| Formula | Symmetry | experiment | Functional | Result |
|---|---|---|---|---|
| WReO6 | Fm-3m | - | PBEsol, quasi-harmonic to first order, at constant pressure, with the electrons' part, if any | molar heat capacity C_p at 300 K using the PBEsol functional 148.0 J/(mol K) |
| FeSi-type osmium monosilicide (OsSi) | P213, cubic | - | PET-OMAD-S (machine-learned potential) | frequency of the lowest Γ-point optical mode (negative values denote imaginary frequencies) 105.8 cm-1; average linear CTE at 300 K 4.433 10⁻⁶/K; mode-averaged Grüneisen parameter at T = 300 K 0.984; heat capacity at constant pressure (300 K) 43.70 J/(mol K); entropy at 298.15 K 52.42 J/(mol K) |
| TmRh3B2 | P6/mmm | - | r2SCAN, harmonic | edge wavenumber ratio ν_high/ν_low for the first gap in the r2SCAN lattice vibration spectrum (1 in the absence of a gap) 1; r2SCAN ZPE 45.1 meV atom⁻¹; r²SCAN-calculated S_vib at 298 K 177.0 J/(mol K) |
| bcc niobium (Nb) | - | linear thermal expansion coefficient = 7.1 10⁻⁶/K (295 K), Grüneisen parameter = 1.58, heat capacity = 25.4 J/(mol K) (273 to 373 K, mean over 0-100 C), standard entropy = 36.401 J/(mol K) (bcc, 298 K) | DFT (PBEsol) | average linear CTE at 300 K 7.320 10⁻⁶/K; mode-averaged Grüneisen parameter at T = 300 K 1.713; heat capacity at constant pressure (300 K) 25.07 J/(mol K); entropy at 298.15 K 35.56 J/(mol K) |